Computed values

Crystal; Space group; System; Theory; Remark; Calculated band gap [eV]; experiment
Rb2CuMnI6; Cm; -; r²SCAN+U+rVV10; -; 0.00; -
C12H9Br2O4P; #7; -; hybrid DFT (HSE06); -; 4.99; -
LaIrPtSi2; P4/nmm; (100) surface, 8.4 Å film; WC; -; 0.00; -
CaPd2Al; #59; -; N12; -; 0.00; -
orthorhombic perovskite SrMoO3; #74; +1.6% (001) biaxial strain, out-of-plane dimension fixed; DFT (r2SCAN); -; 0.00; -
Sr2Mg4Zn3Ga; #115; -; DFT (r2SCAN); -; 0.00; -
SrCu2In5; #12; -; HSE12; -; 0.00; -
VSnS2Se2; #164; -; rev-vdW-DF2+SOC; -; 0.00; -
Mn3Fe2Co3; #25; -; DFT-PBEsol; doubtful; 0.00; -
SrGeO3; #2; -; DFT (r2SCAN); -; 4.13; SrGeO3 (cubic perovskite, Pm-3m): band gap = 2.7 eV
K2Ca2PoO6; #12; -; hybrid DFT (HSE06); -; 3.21; -
TlTaO4; #13; -; hybrid DFT (HSE06); -; 3.66; -
GeSi3O8; Cmmm; -; evGW0@r²SCAN; -; 7.38; -
NaY2Se3; #71; -; DFT (r2SCAN); -; 0.00; -
BiAuO3; #62; -; hybrid DFT (HSE06); -; 2.02; -
SnGeS3; #14; using the r2SCAN-rVV10 relaxed structure; r²SCAN0; -; 3.01; band gap = 2.23 eV
rock-salt InSe; Fm-3m; +3% uniaxial strain along [001]; rev-vdW-DF2; -; 0.00; unstrained InSe (phase not stated): band gap = 1.2 eV (direct, bulk)
CaGa4; #69; -; DFT-PBEsol; -; 0.00; -
Na2UTeO7; #40; -; hybrid DFT (HSE06); -; 3.87; -
TlIn3F10; #51; -; hybrid DFT (HSE06); -; 5.00; -
Ba2CaBi2; #164; -; hybrid DFT (HSE06); -; 0.44; -
Na3Dy2AcTe6; #12; -; r²SCAN+rVV10; 4f levels left out; 1.67; -
PdHgS2; #156; -; DFT-PBEsol; doubtful; 0.00; -
elpasolite Cs2NaLuCl6; #225; -; hybrid DFT (HSE06); -; 6.89; -